DSH predicts that Sr4P2ClBr (space group P2/m) has a calculated band gap Eg of 2.9 eV.
HSE predicts that Rb3Y2InO6 (space group C2/m) has a calculated band gap Eg of 4.6 eV.
HSE predicts that Co2FeSnO6 (space group R3) has a calculated band gap Eg of 3.0 eV.
r²SCAN+rVV10 gives K3PbNp3S8 (space group R-3m) a calculated band gap Eg of 0.0 eV.
HSE12 gives a (111)-cut slab of Cs2ThI6 (film thickness ~14 Å, plane indexed on the ordered lattice) a calculated band gap Eg of 4.3 eV.
HSE predicts that BaZn2F7 (space group P21/c) has a calculated band gap Eg of 0.2 eV.
r²SCAN gives calcium thiosilicate (space group Fddd) a calculated band gap Eg of 3.0 eV.
LDA gives β-HgS (space group F-43m) (-1.2% uniaxial strain along [111]) a calculated band gap Eg of 0.0 eV. Experiment gives HgS (F-43m) an optical gap of 0.54 eV (film, absorption edge from transmission and reflection).
rVV10 predicts that Ti3PtS3Se5 (space group P3m1) has a calculated band gap Eg of 0.0 eV.
r²SCAN+rVV10 predicts that Cd2SnSiAs4 (space group I-4) has a calculated band gap Eg of 0.6 eV.
HSE gives BiIn2CrO6 (space group R3) a calculated band gap Eg of 3.5 eV.
vdW-DF-cx predicts that RhPt8 (space group I4/mmm) (-1.5% [001] uniaxial strain) has a calculated band gap Eg of 0.0 eV.
HSE gives Ra2MnCmO6 (space group Fm-3m) a calculated band gap Eg of 0.0 eV.
r²SCAN+rVV10 gives K2PuSnBr8 (space group P2/m) a calculated band gap Eg of 0.2 eV.
HSE predicts that a randomly substituted solid solution of Zn0.25Mn0.75V2O4 (space group I4_1/a) has a calculated band gap Eg of 2.5 eV.
GW (G0W0 from r²SCAN) gives silver metaborate (space group Cc) a calculated band gap Eg of 3.4 eV.
HSE gives Sc5Pd4Au (space group P4/mmm) a calculated band gap Eg of 0.0 eV.
GGA-PBEsol gives a (110)-cut slab of Ta5Nb4Pt (slab thickness ca. 9 Å, Miller indices {110} in the underlying cubic lattice, Zr substitution at the outermost Nb positions) a calculated band gap Eg of 0.0 eV.
LDA gives ordered Sc2S0.5Se0.5Te2 (space group Cm) a calculated band gap Eg of 0.5 eV.
HSE gives Tl2UCl6 (space group P2_1/c) a calculated band gap Eg of 3.3 eV.
r²SCAN gives the (110) surface of Ta5Mo4 (space group I4/mmm) (6.8 Å film) a calculated band gap Eg of 0.0 eV.
HSE gives Gd2AsN (space group P4/mmm) a calculated band gap Eg of 0.0 eV.
HSE gives RuVCl6 (space group P31m) a calculated band gap Eg of 1.6 eV.
LDA predicts that In2B3P4As (space group R3m) has a calculated band gap Eg of 0.0 eV.